Sm2O2Se (P-3m1), (0001) surface, ending in O over Sm, from the bulk band edges
functional: HSE06 hybrid DFT
remark: 4f levels left out
surface electron affinity: 1.90 eV

AgCsO8Ru2 (R-3), 99Ru Mössbauer spectroscopy
functional: r2SCAN meta-GGA
δ(Ru) relative to metallic Ru: 0.66 mm/s
Mössbauer quadrupole coupling of ruthenium: 0.31 mm/s
EFG Vzz (Ru): 4.02 ×10²¹ V/m²
asymmetry parameter η of the Ru EFG tensor: 0.00

Sb2Te3 (P-3m1), holes
functional: HSE06+SOC
thermopower at 600 K for a doping level of 1e+18 cm⁻³: 85 uV/K
thermopower at 600 K for a doping level of 1e+19 cm⁻³: 245 uV/K
thermopower at 600 K for a doping level of 1e+20 cm⁻³: 172 uV/K
thermopower at 600 K for a doping level of 1e+21 cm⁻³: 81 uV/K

Bi2FrMg4Sb (P4/mmm)
functional: r2SCAN shifted to the HSE06 gap+SOC
refractive index extrapolated to infinite wavelength: 3.12
ion-clamped dielectric constant: 9.72
refractive index at 589 nm: 3.93
long-wavelength refractive-index anisotropy: 0.034
589 nm birefringence: 0.037
threshold energy for direct absorption of 1 per micrometer: 1.24 eV

fcc Pt(100)/tetragonal AlInAs2(001) [zincblende (100)]
functional: r2SCAN+rVV10
remark: this method failed a lab check: work of separation
work of separation: 2.42 J m-2

AlNiS4Sc (P2_1/m)
functional: r2SCAN+rVV10
atomic volume: 20.4 Å³ per atom

Cs3F9Fe2 (P6_3/mmc), T = 300 K
functional: r2SCAN+U
lattice thermal conductivity along the a axis within a single 100 nm grain: 0.73 W/(m·K)
intragranular κ_lat along the b axis (grain size 100 nm): 0.73 W/(m·K)
lattice thermal conductivity κL of an individual 100 nm crystallite along the c axis: 0.88 W/(m·K)

Al3Co2Y (Cmcm)
functional: r2SCAN meta-GGA
computed energy band gap: 0.00 eV

ordered Sr0.5Ca0.5PbCl4 (P2/m)
functional: r2SCAN+rVV10
hull distance: 64 meV per atom
cohesion energy: 3.84 eV/atom
volumetric mass density: 3.74 g/cm3
energy of formation including the spin-orbit interaction: -2.050 eV/atom

δ-Y2S3 (P21/m), electrons
functional: HSE06+SOC
thermopower at 300 K for a doping level of 1e+18 cm⁻³: -455 uV/K
thermopower at 300 K for a doping level of 1e+19 cm⁻³: -260 uV/K
thermopower at 300 K for a doping level of 1e+20 cm⁻³: -92 uV/K
thermopower at 300 K for a doping level of 1e+21 cm⁻³: -20 uV/K

Ag3BaGa2 (C2/m)
functional: r2SCAN meta-GGA
real part of the relative permittivity at 633 nm: -12
imaginary relative permittivity (2nk) at 633 nm: 13

ZrNb2Tc (Immm)
functional: r2SCAN meta-GGA
volumetric mass density: 8.69 g/cm3
E_hull (compound itself excluded from the hull): 4 meV per atom
cohesion energy: 6.44 eV/atom
N(EF): 0.63 per eV per atom

orthorhombic AsCa3N
functional: HSE06+SOC
undoped electrical conductivity over relaxation time along the a axis at 900 K: 0.00017 ×10¹⁸ per Ω m s
undoped electrical conductivity over relaxation time along the b axis at 900 K: 0.00017 ×10¹⁸ per Ω m s
relaxation-time-normalized electrical conductivity of the undoped crystal parallel to the c axis at 900 K: 0.00016 ×10¹⁸ per Ω m s

Ho2Ni12As7 (P-6)
functional: r2SCAN meta-GGA
mean Bader effective charge QB of Ho: 1.64 e
mean Bader effective charge QB of Ni: 0.04 e
mean Bader effective charge QB of As: -0.53 e

Hf2RuV3 (P6_3/mmc)
functional: r2SCAN meta-GGA
lightness (L*): 81
a* (CIELAB colour): 2
b* value: 3
chroma C*: 3

Ga2MgSr2 (P4/mbm)
functional: r2SCAN meta-GGA
Mg quadrupolar coupling magnitude: 5.60 MHz
position of the highest-frequency peak in the magnesium NQR spectrum: 1.68 MHz
EFG Vzz (Ga): 5.01 ×10²¹ V/m²
asymmetry parameter η of the Ga EFG tensor: 0.20
Ga quadrupolar coupling magnitude: 20.7 MHz
position of the highest-frequency peak in the gallium NQR spectrum: 10.4 MHz

sodalite-type C4A3
functional: G0W0 with the Bethe-Salpeter equation (from r2SCAN)
computed optical bandgap at the G0W0/BSE level: 5.67 eV
lowest G₀W₀-BSE excitation energy at Q = 0: 5.67 eV
computed binding energy of the exciton associated with the optical gap: 1.08 eV

rubidium beryllium borate fluoride (R32), T = 300 K
functional: r2SCAN meta-GGA
100 × F_cubic/F_harmonic at classical thermal displacements: 14
4ph percentage of the scattering rate of heat-carrying modes: 21
wave-like tunneling share of κL in percent: 8

zinc monosulfide (P3m1), T = 600 K
functional: r2SCAN meta-GGA
lattice heat conductivity: 13 W/(m·K)
phonon thermal conductivity of the isotopically pure crystal: 14 W/(m·K)
lattice thermal conductivity κL for 100 nm grains: 6.1 W/(m·K)
lattice contribution to the thermal diffusivity: 6.5 mm²/s
constant-volume volumetric heat capacity ρc_v: 2.06 MJ/(m³ K)
Cv-weighted anharmonic phonon linewidth as % of frequency: 4.0

MnS2Se2V2 (C2/m)
functional: r2SCAN meta-GGA
modulus of rigidity: 42.2 GPa
modulus of elasticity: 106 GPa
Poisson's ratio: 0.26
volumetric mass density: 4.85 g/cm3
inverse volume compressibility: 71.9 GPa
A^U: 0.60

Ba3SrGe2O8 (P-3m1)
functional: r2SCAN meta-GGA
remark: has imaginary modes
frequency of the most unstable phonon mode: -67 cm⁻¹
phonon cutoff frequency: 875 cm⁻¹
highest zone-centre LO frequency: 875 cm⁻¹

Cl6InPuV (P-31c)
functional: r2SCAN+U
net magnetization: 0.00 μ_B/atom

CdNa2S2Se2Sn (C2)
functional: HSE06 hybrid DFT
computed energy band gap: 2.67 eV

Y2ScIn3Te6 (C2/m), holes
functional: r2SCAN+SOC
remark: The undoped crystal's own electrons and holes change the coefficient by 10 μV/K or more up to 10¹⁹ per cm³ at 300 K, up to 10¹⁹ at 600 K and up to 10²⁰ at 900 K, and the second set's often at heavier doping and lower temperature too. Those values, of which some even have their sign reversed, hang on the overlap, and on giving electrons and holes the same relaxation time. r2SCAN can close a real gap. HSE06 gives these bands no gap
thermopower at 900 K for a doping level of 1e+18 cm⁻³: 3 uV/K
thermopower at 900 K for a doping level of 1e+19 cm⁻³: 7 uV/K
thermopower at 900 K for a doping level of 1e+20 cm⁻³: 42 uV/K

iron monosilicide (P6_3/mmc), starting prototype: wurtzite
functional: r2SCAN meta-GGA
net magnetization: 0.94 μ_B/atom
lab value: FeSi (phase not stated): saturation moment per atom 0.1 μB (5 K, disordered alloy, per Fe atom, magnetisation measurements)

Ba4BiNSb (I4mm)
functional: r2SCAN+rVV10
magnetization: 0.033 T
spin polarization P at the Fermi energy: -23 %

brannerite-type magnesium metavanadate (C2/m), Si-on-vanadium substitution
functional: r2SCAN with HSE06 band edges
emission FWHM at 300 K for electron capture in charge state 0: 0.69 eV

LaRhSb2 (P4/nmm)
functional: r2SCAN+rVV10
n(La 5d) per atom summed over filled states: 2.2
centroid of the occupied La 5d PDOS (EF = 0): -2.70 eV
n(La 4f) per atom summed over filled states: 0.2
centroid of the occupied La 4f PDOS (EF = 0): -1.84 eV
n(Rh 4d) per atom summed over filled states: 8.4
centroid of the occupied Rh 4d PDOS (EF = 0): -2.83 eV

B-phase vanadium(IV) oxide
functional: HSE06 hybrid DFT
computed energy band gap: 0.72 eV
lab value: band gap 0.6 eV (give or take 0.1, in a phase that strain holds, at an unstated temperature, by infrared spectroscopy and ellipsometry, on a twinned crystal)

La2MgSiO6 (R-3), at 300 K
functional: r2SCAN meta-GGA
lattice thermal conductivity along the a axis within a single 100 nm grain: 4.4 W/(m·K)
intragranular κ_lat along the b axis (grain size 100 nm): 4.4 W/(m·K)
lattice thermal conductivity κL of an individual 100 nm crystallite along the c axis: 5.1 W/(m·K)

PdZn2Zr (F-43m)
functional: r2SCAN meta-GGA
n(Zr 4d) per atom summed over filled states: 3.6
centroid of the occupied Zr 4d PDOS (EF = 0): -2.09 eV
n(Pd 4d) per atom summed over filled states: 9.3
centroid of the occupied Pd 4d PDOS (EF = 0): -3.43 eV
n(Zn 3d) per atom summed over filled states: 10
centroid of the occupied Zn 3d PDOS (EF = 0): -7.31 eV

diboron trioxide-II, n-type carriers
functional: r2SCAN+SOC
maximum S²σ/τ at 300 K: 12 ×10¹⁰ W/(m K² s)
maximum S²σ/τ at 600 K: 37 ×10¹⁰ W/(m K² s)
maximum S²σ/τ at 900 K: 67 ×10¹⁰ W/(m K² s)